DFT results

C15H10O2 [P-1], at 0.5 GPa; r2SCAN+D3(BJ); lowest zone-center optical phonon frequency (negative if imaginary) 38.33 cm^-1
Pd5SbAs [P4/mmm, tetragonal]; r2SCAN; density of electronic states at ε_F 0.67 per eV per atom
W3CrB3 [Cmcm, orthorhombic]; r2SCAN; calculated band gap 0.00 eV
KTlSSe [I212121, orthorhombic]; r2SCAN; lowest zone-center optical phonon frequency (negative if imaginary) 45.99 cm^-1
Ag2HgSnSeS3 [Cm, monoclinic]; r2SCAN+rVV10; Pugh's ratio B/G 4.10; compressional wave velocity 3.37 km s⁻¹; transverse sound velocity 1.45 km s⁻¹; mean sound speed 1.63 km s⁻¹; Debye temperature T_D 166 K; glass limit of κ_lat 0.41 W/mK
half-Heusler ScPtSb, substitutional Sn impurity at the Sb site; r2SCAN with HSE06 band edges (remark: Its formation energy is below zero at every Fermi level, so either the crystal takes up this defect in bulk, or a competing phase that would limit it isn't listed); acceptor ionization energy (0/−) 0.02 eV; E_CBM - E(0/−) 0.92 eV
Sc4PtAu2Zn [R-3m, rhombohedral], (11-20)-oriented surface, thickness t = 4.7 Å; r2SCAN+SOC; calculated band gap 0.00 eV
Al2SbP [I-42d, tetragonal]; r2SCAN+rVV10; volume 24.3 Å³/atom
monoclinic GeP [C2/m]; HSE06 (remark: it relaxed far from the starting structure); calculated band gap 1.85 eV; vs experiment: band gap 0.9 eV
Ba4FeRuO8 [Cmmm, orthorhombic], evaluated at temperature T = 600 K; r2SCAN+U; lattice contribution to the thermal conductivity along a within one grain of size 100 nm 2.3 W/mK; lattice contribution to the thermal conductivity along b within one grain of size 100 nm 1.5 W/mK; c-axis lattice thermal conductivity of a single 100 nm grain 2.3 W/mK
α-lead(II) oxide; r2SCAN+rVV10 shifted to the HSE06 gap; calculated absorption onset relative to the band gap 1.38 eV; optical absorption edge at 10 μm⁻¹ (direct transitions only) 3.86 eV; direct optical absorption coefficient α at λ = 589 nm 0.00 per μm; ideal solar cell efficiency η (thickness L = 0.5 μm, direct absorption) 1.3 %
Y3Pd2Zn [P-3m1]; r2SCAN; perceptual lightness L* 72; a* 3; b* value 19; chroma (C*_ab) 19
InVSe2 [P-6m2], +1.5% shear strain between [0001] and [1-100]; HSE06; lowest zone-center optical phonon frequency (negative if imaginary) 23.52 cm^-1
ZrPt5Cu2 [I4/mmm, tetragonal]; OFR2; volume 14.7 Å³/atom
potassium lutetium sulfide [R-3m, rhombohedral]; PBEsol; volume 23.9 Å³/atom; vs experiment: volume 24.61 Å³/atom (301 K, diffraction)
BaYPd4In2 [P-6m2]; r2SCAN; unscreened Drude plasma frequency ħω_p 4.85 eV; smallest principal value of unscreened ħω_p 2.62 eV; lowest plasmon frequency 9.83 eV; plasmonic quality factor −ε_1/ε_2 at 633 nm 0.37; solar absorptance of an opaque sample 37 %; VLT (10 nm film) 47 %